Computed values

Fe6 Hf1 Ti5 (space group Cmmm) by DFT-r2SCAN -> cell volume per atom 13.1 A^3/atom
KNa2P (space group Pmmn) by r2SCAN+rVV10 -> cell volume per atom 27.4 A^3/atom
PuRu (space group Pm-3m), +0.8% uniaxial strain along [110] by PET-OMat-S (machine-learned potential) -> cell volume per atom 19.3 A^3/atom; vs lab value: unstrained PuRu (Pm-3m): volume 19.03 Å³/atom (diffraction)
NbAl3 (space group P4/mmm) by BEEF-vdW -> cell volume per atom 16.7 A^3/atom
CuMnTiO4 (space group Imma) by r2SCAN+U -> cell volume per atom 10.9 A^3/atom
Ca3 O8 Sr1 V2 (space group Amm2) by DFT-r2SCAN -> cell volume per atom 12.2 A^3/atom
C2 Hf3 Sc1 Se2 (space group P3m1) by DFT-r2SCAN -> cell volume per atom 15.9 A^3/atom
Sr2Ga (space group Pnma) by DFT-r2SCAN -> cell volume per atom 35.9 A^3/atom